Computed values

In experiments on LiF (Fm-3m), the volume is 8.17 Å³/atom (diffraction). According to r2SCAN, LiF [P63/mmc, No. 194] has a volume of 8.1 Å³/atom.
At the r2SCAN+U level, Mn2OBr2 [I4/mmm, No. 139] shows a volume of 22.6 Å³/atom.